Computed values

Calculations on KAmHfZrO$_6$ (space group Cm) with DFT (r2SCAN) yield a volume of 14 Å³/atom.

With optB86b-vdW, we obtain for Cr2N (space group P-31m) a volume of 10 Å³/atom. Experiment gives Cr2N (P-31m) a volume of 9.97 Å³/atom (diffraction).

Calculations on Pd$_2$AgZn (space group Fm$\bar{3}$m) with MS2 yield a volume of 15 Å³/atom.

With DFT (r2SCAN), we obtain for ZrAlSb$_2$ (space group Amm2) a volume of 23 Å³/atom.